DFT results

AgLi in I41/amd by PBEsol → lowest zone-center optical phonon frequency (negative if imaginary) 112.8 1/cm, average linear CTE at 300 K 22.57 ppm/°C, Grüneisen coefficient at a temperature of 300 K 1.432, constant-pressure heat capacity (Cp) at 300 K 46.96 J/(mol K), 298.15 K entropy 64.78 J/(mol K)
YPd2Si2 in I4/mmm by PET-OMAD-S (machine-learned potential) → lowest zone-center optical phonon frequency (negative if imaginary) 107.6 1/cm, average linear CTE at 300 K 11.38 ppm/°C, Grüneisen coefficient at a temperature of 300 K 1.981, constant-pressure heat capacity (Cp) at 300 K 116.15 J/(mol K), 298.15 K entropy 153.45 J/(mol K)
full-Heusler ScNi2Sn by PBEsol → lowest zone-center optical phonon frequency (negative if imaginary) 105.8 1/cm, average linear CTE at 300 K 13.91 ppm/°C, Grüneisen coefficient at a temperature of 300 K 2.213, constant-pressure heat capacity (Cp) at 300 K 99.00 J/(mol K), 298.15 K entropy 140.96 J/(mol K)
niccolite (NiAs), at 2 GPa by PBEsol → lowest zone-center optical phonon frequency (negative if imaginary) 120.2 1/cm, average linear CTE at 300 K 11.26 ppm/°C, Grüneisen coefficient at a temperature of 300 K 1.925, constant-pressure heat capacity (Cp) at 300 K 48.46 J/(mol K), 298.15 K entropy 65.44 J/(mol K) [expt.: NiAs (P63/mmc) at ambient pressure: standard entropy 45.4 J/(mol K) (298.15 K)]
ilmenite-type MgGeO3 in R-3 by PET-OMAD-S (machine-learned potential) → lowest zone-center optical phonon frequency (negative if imaginary) 194.3 1/cm, average linear CTE at 300 K 7.323 ppm/°C, linear thermal expansivity normal to the c-axis at 300 K 7.522 ppm/°C, CTE ∥ c at 300 K 6.927 ppm/°C, Grüneisen coefficient at a temperature of 300 K 1.231, constant-pressure heat capacity (Cp) at 300 K 90.75 J/(mol K) [expt.: linear thermal expansion coefficient 7.77 10⁻⁶/K (333 K, X-ray powder diffraction), linear thermal expansion coefficient 6.84 10⁻⁶/K (in the basal plane, 315 K, X-ray powder diffraction)]
InAl2P2Sb in I-4m2 by PBEsol → lowest zone-center optical phonon frequency (negative if imaginary) 66.26 1/cm, average linear CTE at 300 K 3.828 ppm/°C, Grüneisen coefficient at a temperature of 300 K 0.520, constant-pressure heat capacity (Cp) at 300 K 133.02 J/(mol K), 298.15 K entropy 174.42 J/(mol K)
anatase TiO2 in I41/amd, at 2.5 GPa by PBEsol → lowest zone-center optical phonon frequency (negative if imaginary) 146.8 1/cm, average linear CTE at 300 K 4.436 ppm/°C, Grüneisen coefficient at a temperature of 300 K 0.901, constant-pressure heat capacity (Cp) at 300 K 55.68 J/(mol K), 298.15 K entropy 51.15 J/(mol K) [expt.: TiO2 (I41/amd) at ambient pressure: linear thermal expansion coefficient 5.78 10⁻⁶/K (298.15 K, synchrotron powder X-ray diffraction); TiO2 (anatase, I41/amd) at ambient pressure: heat capacity 55.48 J/(mol K) (298 K), standard entropy 50 J/(mol K) (298.15 K); TiO2 (phase not stated) at ambient pressure: Grüneisen parameter 1.28]
cubic BaCl2 by PET-OMAD-S (machine-learned potential) → lowest zone-center optical phonon frequency (negative if imaginary) 122.8 1/cm, average linear CTE at 300 K 30.83 ppm/°C, Grüneisen coefficient at a temperature of 300 K 2.337, constant-pressure heat capacity (Cp) at 300 K 77.43 J/(mol K), 298.15 K entropy 128.01 J/(mol K) [expt.: BaCl2 (Pnma): heat capacity 75.14 J/(mol K), standard entropy 126 J/(mol K) (298.15 K)]
Cr3Sn in Pm-3n by PBEsol → lowest zone-center optical phonon frequency (negative if imaginary) 93.66 1/cm, average linear CTE at 300 K 8.298 ppm/°C, Grüneisen coefficient at a temperature of 300 K 1.863, constant-pressure heat capacity (Cp) at 300 K 94.24 J/(mol K), 298.15 K entropy 107.48 J/(mol K)
Heusler HfPd2Al, at 4 GPa by PET-OMAD-S (machine-learned potential) → lowest zone-center optical phonon frequency (negative if imaginary) 92.31 1/cm, average linear CTE at 300 K 11.47 ppm/°C, Grüneisen coefficient at a temperature of 300 K 2.406, constant-pressure heat capacity (Cp) at 300 K 97.40 J/(mol K), 298.15 K entropy 157.72 J/(mol K) [expt.: HfPd2Al (cubic Heusler, Fm-3m) at ambient pressure: linear thermal expansion coefficient 14 10⁻⁶/K (293 to 723 K, high-temperature powder x-ray diffraction)]
L12 YPt3 by PBEsol → lowest zone-center optical phonon frequency (negative if imaginary) 124.0 1/cm, average linear CTE at 300 K 9.660 ppm/°C, Grüneisen coefficient at a temperature of 300 K 2.342, constant-pressure heat capacity (Cp) at 300 K 100.12 J/(mol K), 298.15 K entropy 155.84 J/(mol K)
MgCdSe2 in R3m by PET-OMAD-S (machine-learned potential) → lowest zone-center optical phonon frequency (negative if imaginary) 38.24 1/cm, average linear CTE at 300 K 4.788 ppm/°C, Grüneisen coefficient at a temperature of 300 K 0.489, constant-pressure heat capacity (Cp) at 300 K 94.60 J/(mol K), 298.15 K entropy 154.48 J/(mol K)
Li2RhIn in F-43m by PET-OMAD-S (machine-learned potential) → lowest zone-center optical phonon frequency (negative if imaginary) 164.1 1/cm, average linear CTE at 300 K 14.51 ppm/°C, Grüneisen coefficient at a temperature of 300 K 1.402, constant-pressure heat capacity (Cp) at 300 K 90.36 J/(mol K), 298.15 K entropy 116.52 J/(mol K)
antiperovskite Lu3InN in Pm-3m by PET-OMAD-S (machine-learned potential) → lowest zone-center optical phonon frequency (negative if imaginary) 96.20 1/cm, average linear CTE at 300 K 9.370 ppm/°C, Grüneisen coefficient at a temperature of 300 K 1.410, constant-pressure heat capacity (Cp) at 300 K 116.75 J/(mol K), 298.15 K entropy 186.70 J/(mol K)
CaGaGeH in P3m1 by PET-OMAD-S (machine-learned potential) → lowest zone-center optical phonon frequency (negative if imaginary) 143.4 1/cm, average linear CTE at 300 K 24.11 ppm/°C, linear thermal expansivity normal to the c-axis at 300 K 5.597 ppm/°C, CTE ∥ c at 300 K 61.15 ppm/°C, Grüneisen coefficient at a temperature of 300 K 1.873, constant-pressure heat capacity (Cp) at 300 K 81.28 J/(mol K)
beta-cristobalite SiO2 in I-42d by PBEsol → lowest zone-center optical phonon frequency (negative if imaginary) 125.7 1/cm, Grüneisen coefficient at a temperature of 300 K 0.439, constant-pressure heat capacity (Cp) at 300 K 45.45 J/(mol K), 298.15 K entropy 42.84 J/(mol K) [expt.: SiO2 (amorphous): heat capacity 43.8 J/(mol K) (273 to 373 K); SiO2 (α-quartz, P3121): Grüneisen parameter 0.69 (single crystal, 298 K); SiO2 (γ-tridymite): standard entropy 10.4 cal/(mol K) (298 K, low-temperature form, below 390 K)]
α-Ti in P63/mmc by PET-OMAD-S (machine-learned potential) → lowest zone-center optical phonon frequency (negative if imaginary) 135.9 1/cm, average linear CTE at 300 K 3.932 ppm/°C, Grüneisen coefficient at a temperature of 300 K 0.554, constant-pressure heat capacity (Cp) at 300 K 23.33 J/(mol K), 298.15 K entropy 30.18 J/(mol K) [expt.: linear thermal expansion coefficient 8.5 10⁻⁶/K (α (hcp), 293 K), Grüneisen parameter 1.09, heat capacity 25 J/(mol K) (α (hcp), 298 K), standard entropy 30.63 J/(mol K) (298.15 K)]
CdZnTe2 in R3m by PBEsol → lowest zone-center optical phonon frequency (negative if imaginary) 33.50 1/cm, average linear CTE at 300 K 7.354 ppm/°C, Grüneisen coefficient at a temperature of 300 K 0.763, constant-pressure heat capacity (Cp) at 300 K 97.36 J/(mol K), 298.15 K entropy 176.72 J/(mol K)
ThCr2Si2-type ScCo2Si2 by PBEsol → lowest zone-center optical phonon frequency (negative if imaginary) 196.8 1/cm, average linear CTE at 300 K 7.962 ppm/°C, Grüneisen coefficient at a temperature of 300 K 1.517, constant-pressure heat capacity (Cp) at 300 K 108.75 J/(mol K), 298.15 K entropy 111.35 J/(mol K)
BAl2As3 in P3m1 by PBEsol → lowest zone-center optical phonon frequency (negative if imaginary) 61.38 1/cm, average linear CTE at 300 K 4.488 ppm/°C, linear thermal expansivity normal to the c-axis at 300 K 5.781 ppm/°C, CTE ∥ c at 300 K 1.902 ppm/°C, Grüneisen coefficient at a temperature of 300 K 0.619, constant-pressure heat capacity (Cp) at 300 K 127.08 J/(mol K)
In4P3Sb in P-43m by PET-OMAD-S (machine-learned potential) → lowest zone-center optical phonon frequency (negative if imaginary) 54.12 1/cm, average linear CTE at 300 K 6.468 ppm/°C, Grüneisen coefficient at a temperature of 300 K 0.794, constant-pressure heat capacity (Cp) at 300 K 185.76 J/(mol K), 298.15 K entropy 282.56 J/(mol K)
TlBiTe2 in R-3m by PBEsol → lowest zone-center optical phonon frequency (negative if imaginary) 49.13 1/cm, average linear CTE at 300 K 19.32 ppm/°C, Grüneisen coefficient at a temperature of 300 K 1.653, constant-pressure heat capacity (Cp) at 300 K 101.52 J/(mol K), 298.15 K entropy 218.36 J/(mol K)
CaAl2Si2-type BaMg2As2 in P-3m1 by PET-OMAD-S (machine-learned potential) → lowest zone-center optical phonon frequency (negative if imaginary) 91.11 1/cm, average linear CTE at 300 K 13.42 ppm/°C, linear thermal expansivity normal to the c-axis at 300 K 14.31 ppm/°C, CTE ∥ c at 300 K 11.64 ppm/°C, Grüneisen coefficient at a temperature of 300 K 1.266, constant-pressure heat capacity (Cp) at 300 K 119.70 J/(mol K)
Ba2CuO2I in R-3m by PBEsol → lowest zone-center optical phonon frequency (negative if imaginary) 43.85 1/cm, direction-averaged optical dielectric constant 4.210, average linear CTE at 300 K 11.64 ppm/°C, Grüneisen coefficient at a temperature of 300 K 1.090, constant-pressure heat capacity (Cp) at 300 K 136.62 J/(mol K), 298.15 K entropy 222.90 J/(mol K)